First-principles data

We ran r2SCAN on SmNi4Si (No. 65) and found that its plasma frequency is 4.4 eV, its root mean square electron velocity on the Fermi surface is 0.40 ×10⁶ m/s, its total DOS at the Fermi level (both spins) is 0.62 per eV per atom, its electron-phonon coupling strength is 0.29, its electron–phonon transport coupling constant λ_tr is 0.30 and its phonon energy at 50% of the integrated transport EPC strength λ_tr is 19 meV. When KPuVBr6 (P-31c) is calculated with r2SCAN+U, the net magnetization is 0.29 T. When ZnHgS2 (No. 156) is calculated with PBEsol, the Voigt–Reuss–Hill shear modulus is 21.67 GPa, the Hill-averaged Young's modulus is 58.62 GPa, the C11 is 89.69 GPa, the C12 is 50.01 GPa and the C13 is 49.12 GPa. When the neutral point defect Hf_Ga (next to 4 Ga, 2 Hf and 6 Ti) in HfTi5Ga6 (No. 71) (36-atom simulation cell, with respect to the elemental phases) is calculated with r2SCAN, the formation enthalpy is 1.83 eV. When Tl4Ca3F10 (I4/mmm) is calculated with HSE06, the calculated band gap is 5.25 eV. We ran r2SCAN on Ca2Ni6P3 (P-62m) and found that its 450 nm reflectance is 60 %, its 550 nm reflectance is 56 %, its 633 nm reflectance is 58 % and its 650 nm reflectance is 59 %. We ran r2SCAN on Ca3Ni4Ge4 (Immm) and found that its volume per atom is 18.1 Å3/atom. We ran r2SCAN on Li4ZnN3H3 (Imm2) and found that its DOS effective mass m_d* of the conduction band is 0.40 m₀, its CB effective density of states at 300 K is 6.3e+18 cm^-3, its splitting between the lowest and second-lowest conduction bands is 2.21 eV, its m_h* is 0.79 m₀, its m_h* (DOS) is 1.2 m₀ and its VB effective density of states at 300 K is 3.4e+19 cm^-3. We ran PET-OMat-S (machine-learned potential) on Pd2Ni2Al (I4/mmm) and found that its Voigt–Reuss–Hill shear modulus is 33.04 GPa, its Hill-averaged Young's modulus is 93.01 GPa, its C11 is 172.9 GPa, its C12 is 171.8 GPa, its C13 is 156.5 GPa and its C33 is 190.2 GPa. We ran LDA on Ba2CaMgZn2Se6 (No. 12) (remark: doubtful: the cell and its end members may not have kept one structure) and found that its BaCaZnSe3–BaMgZnSe3 mixing energy (Cmcm endmembers as reference) is -0.654 meV per atom. We ran HSE06 on NbRu2Ge (No. 225) and found that its volume per atom is 14.4 Å3/atom. When Ge8Sb22Te70 glass (at.%) is calculated with r2SCAN+rVV10 (remark: a learned potential made the glass), the mass per unit volume is 5.750 g/cm³, the Young's modulus is 20.640 GPa, the average coordination number is 2.593, the bond length (mean) is 2.844 Å and the formation energy is 0.035 eV atom⁻¹. When CsLiFe2Br8 (No. 12) is calculated with r2SCAN+U+rVV10, the formation enthalpy is -1.07 eV atom⁻¹. We ran r2SCAN on Zn5Al2S8 (I-4m2) and found that its vibrational Helmholtz free energy at 50 K is 44 meV per atom, its vibrational Helmholtz free energy at 100 K is 41 meV per atom, its vibrational Helmholtz free energy at 200 K is 27 meV per atom, its vibrational Helmholtz free energy at 298 K is 3 meV per atom, its vibrational Helmholtz free energy at 600 K is -110 meV per atom and its vibrational Helmholtz free energy at 1000 K is -318 meV per atom. When Sr29Sm2O32 (I4/mmm) is calculated with r2SCAN, the volume per atom is 17.3 Å3/atom. When B3 BeTe (uniaxial strain ∥ [001]: +0.5%) is calculated with r2SCAN, the ΔE vs. the undeformed cell is 0.140 meV per atom and the tension-positive uniaxial stress is 0.404 GPa. We ran r2SCAN on Li3PuTi2S6 (No. 12) and found that its total magnetic moment per atom is 0.00 μ_B/atom. When BaAsF (Cmcm) (+2% biaxial strain in the (001) plane) is calculated with HSEsol+SOC, the volume per atom is 24.2 Å3/atom. When V3RuIr6 (No. 11) is calculated with r2SCAN, the net spin magnetisation including spin-orbit coupling is 1.30 μB per formula unit. We ran r2SCAN+D3(BJ) on TaS2 (No. 205) and found that its volume per atom is 18.3 Å3/atom. In the lab, TaS2 (Fmm2) shows a volume of 35.06 Å³/atom (diffraction). We ran r2SCAN+U on TiTaO4 (No. 14) and found that its magnitude of m_s(Ti) with SOC is 0.69 μB. When interstitial Al in alpha-Si3N4 (P31c) is calculated with r2SCAN with HSE06 band edges, the (3+/2+) CTL above the VBM is 1.88 eV, the (3+/2+) CTL below the CBM is 4.26 eV, the (2+/+) CTL above the VBM is 2.70 eV and the (2+/+) CTL below the CBM is 3.44 eV. When NbAuGa (No. 11) is calculated with r2SCAN, the optical absorption per unit volume of a small spherical particle in water between 400 and 700 nm is 12 μm²/μm³ and the optical absorption per unit volume of a small spherical particle in water between 700 and 1350 nm is 4.8 μm²/μm³. We ran r2SCAN on Cs2LiMn(CN)6 (No. 225) and found that its d ln μ/d ln V of the magnetic moment μ is 0.00 and its bulk modulus −V(∂P/∂V) is 26.9 GPa.